* TmMn₆GaSn₅ in P6̄m2, hexagonal: r2SCAN meta-GGA ΔEf -0.20 eV per atom
* HgIn2S4 in Fd-3m, start: r²SCAN: GW (G0W0@r2SCAN) calculated energy band gap 1.53 eV [experiment: band gap 2.0 eV (spinel, 300 K, direct, optical)]
* SrAcPt2Sb2 in P-3m1: phonons alone in PBEsol, at 300 K, with spin-orbit coupling phonon-limited electrical resistivity at 300 K including spin-orbit coupling 36.20 μΩ cm, electron mean free path λ at 300 K (with SOC) 8.1 nm
* Li2CN2 in I4/mmm: DFT (PBEsol) compression modulus 52 GPa
* fcc platinum, shear strain of +2.4% between the [110] and [001] directions: rev-vdW-DF2 density of electronic states g(E) within roughly 0.2 eV on either side of the Fermi level 1.828 states/eV per atom, avg. Fermi velocity vF 4.133 10⁵ m/s, Drude plasma energy ħω_p averaged over directions 8.597 eV, orientationally averaged ρλ figure of merit 3.647 10⁻¹⁶ Ω m², strain energy per atom 1.869 meV/atom, shear stress component 1.729 GPa [experiment: unstrained Pt (Fm-3m): plasma energy 5.15 eV (Drude fit by eye to infrared optical constants)]
* ordered PbHf₀.₅Ti₀.₅O₃ in Amm2, orthorhombic: B3LYP calculated energy band gap 3.87 eV
* CuGaSi₂As₄ in I4̄, tetragonal: a calculation of effective masses (r2SCAN on HSE06's structure, without spin-orbit coupling) smallest principal effective mass of holes 0.27 m_e, hole effective mass in the heaviest direction 0.38 m_e, splitting between the top two valence bands at the VBM 0.11 eV, minimum interband spacing to the next-higher band over near-edge electron states 0.82 eV, minimum energy spacing between the highest and second-highest valence bands near the band edge 0.06 eV, magnitude of the exchange splitting of the conduction band edge 0.00 eV
* InGaNAs in R3m: r2SCAN meta-GGA unit-cell parameter a 3.691 Å, unit-cell edge length c 19.41 Å, volumetric mass density 5.948 g/cm³, mean nearest-neighbor separation 2.243 Å
* MgCu₂ in P6/mmm, hexagonal: PBE+D3(BJ) atomic volume 13.7 Å³/atom [experiment: MgCu2 (Fd-3m): volume 14.42 Å³/atom (diffraction)]
* IrAg in P6̄m2, hexagonal, in the unit cell of IrCu: r2SCAN meta-GGA product of resistivity and electron mean free path in the ab plane 6.076 10⁻¹⁶ Ω m², c-axis resistivity–mean free path product 5.848 10⁻¹⁶ Ω m²
* Sc₂RuB₆ in P2/m, monoclinic: DFT (PBE) volumetric mass density 4.87 g/cm³, energy above the convex hull of competing phases 88 meV/atom, E_coh 6.50 eV per atom, total DOS at the Fermi energy 0.32 per eV per atom
* CoH in Fm-3m: r2SCAN meta-GGA atomic volume 6.7 Å³/atom
* SmRh₆As₄(202̄1) surface in P6̄m2, hexagonal: RPBE energy of nitrogen adsorption with the revised Perdew–Burke–Ernzerhof (RPBE) functional 0.09 eV, energy of oxygen adsorption with the revised Perdew–Burke–Ernzerhof (RPBE) functional -0.19 eV, difference in energy of adsorption (N minus O) at the GGA-RPBE level 0.28 eV
* LiCl·H₂O in Cmcm, orthorhombic: r2SCAN+D3 net spin moment 0.00 μB per atom
* rutile germanium(IV) oxide: PBE+D3(BJ) calculated energy band gap 1.02 eV [experiment: band gap 4.68 eV (rutile)]
* RhIrO₄ in P2₁/c, monoclinic: DFT (PBEsol) volumetric mass density 9.57 g/cm³, total DOS at the Fermi energy 0.53 per eV per atom